With DFT (r2SCAN), we obtain for a self-trapped electron in strontium metaborate (Pbcn) a self-trapping energy of 0.53 eV, a level position below the CBM of 2.87 eV, a lattice deformation energy of 2.34 eV and a hopping energy barrier E_hop of 0.53 eV.

With r2SCAN with HSE06 band edges, we obtain for a C(O) center in alpha-magnesium sulfate (Wyckoff site 8f, x = 0, y = 0.25, z = 0.06, optimal growth conditions for forming this defect) a defect formation energy with EF halfway between the VBM and CBM of 6.02 eV.

With Boltzmann equation in r2SCAN+rVV10, we obtain for Y2CTe (P63/mmc) (remark: without scattering by electrons; metallic, and in good metals electrons carry most of the heat; the lattice part leaves out scattering by electrons, so may be too high) a max-to-min anisotropy ratio of the phonon thermal conductivity at 300 K from r²SCAN BTE calculations of 1.12, a lattice contribution to the thermal conductivity along the least conducting axis at 300 K, calculated by solving the BTE with the r²SCAN functional of 6.00 W/m-K and an average lattice thermal conductivity at 300 K (r2SCAN+rVV10) of 6.23 W/m-K.

With DFT-PBEsol, we obtain for TlAgTe2 (I-42d) an atomic volume of 33.8 Å³/atom. Measurements on TlAgTe2 (I-4m2) find a volume of 29.23 Å³/atom (diffraction).